First-principles data

1. TmMgSn (I4/mmm): r2SCAN + SOC (remark: The undoped crystal's own electrons and holes change the coefficient by 10 μV/K or more up to 10²⁰ per cm³ at 300 K, up to 10²¹ at 600 K and up to 10²¹ at 900 K, and the second set's often at heavier doping and lower temperature too. Those values hang on the overlap, and on giving electrons and holes the same relaxation time. r2SCAN can close a real gap. In the DFT code and without spin-orbit coupling, HSE06 gives these bands no gap) thermopower S (undoped, T = 300 K) 5 μV K⁻¹, thermopower S (undoped, T = 600 K) 4 μV K⁻¹, thermopower S (undoped, T = 900 K) 3 μV K⁻¹
2. rhombohedral Pt2ZnGa4 (R-3m): r²SCAN ρλ product along the least favorable axis 21.2 ×10⁻¹⁶ Ω m²
3. LaNiIn (C2/m): r²SCAN volume per atom 22.8 Å³/atom
4. rhombohedral CaNi4O8 (R-3m), [0001] axis strained by -1.5%, remaining dimensions unchanged: v2-sregTM total magnetic moment per atom 0.15 Bohr magnetons per atom
5. Na5P3O10 (C2/c), electrons: HSE06 + SOC thermopower S with 1e+18 carriers/cm³ at 600 K -497 μV K⁻¹, thermopower S with 1e+19 carriers/cm³ at 600 K -301 μV K⁻¹, thermopower S with 1e+20 carriers/cm³ at 600 K -126 μV K⁻¹
6. orthorhombic Ba3SrHf4O12 (Amm2), +2.4% (001) biaxial strain: GGA-PBEsol lowest zone-centre optic mode frequency (negative when imaginary) -48.75 cm^-1, ⟨ε_∞⟩ 4.683, orientationally averaged refractive index in the long-wavelength limit 2.164
7. orthorhombic Y3MgRuIr2Zn2 (Amm2): r²SCAN modulus of the ruthenium nuclear quadrupole coupling e²Qq/h 47.2 MHz, highest NQR transition frequency for Ru 13.0 MHz, electric field gradient V_zz at Zn -2.40 ×10²¹ V/m², EFG asymmetry parameter η at the Zn site 0.46, modulus of the zinc nuclear quadrupole coupling e²Qq/h 7.08 MHz, highest NQR transition frequency for Zn 2.04 MHz
8. monoclinic CuAgHgSnTe4 (C2): GGA-PBEsol mixing energy relative to Cu2HgSnTe4 and Ag2HgSnTe4 in the I-42m structure -2.442 meV per atom
9. W65Si35 glass (at.%): r²SCAN (remark: a learned potential made the glass) specific electrical resistance at room temperature (Kubo-Greenwood) 172 uOhm cm
10. Ra2CaSeO6 (Fm-3m): r²SCAN conduction-band effective mass 0.50 mₑ
11. C7H9N (C2/c), at 3 GPa: r2SCAN+D3(BJ) (remark: doubtful: the cell isn't fully relaxed) volume per atom 7.4 Å³/atom; vs experiment: C7H9N (C2/c) at ambient pressure: volume 9.41 Å³/atom (150 K, diffraction)
12. orthorhombic MoPt2Si3 (Pmc21): r²SCAN enthalpy of formation -0.65 eV atom⁻¹